Simulation summary

[DFT-PBE] V₅CrAs₄ [P4/m, #83]: largest local magnetic moment (spin contribution) = 2.800 μ_B
[N12] MgV₂O₄ [I4₁/amd, #141]: largest local magnetic moment (spin contribution) = 1.532 μ_B; vs lab value: ordered moment = 0.7 μB (for V, neutron diffraction)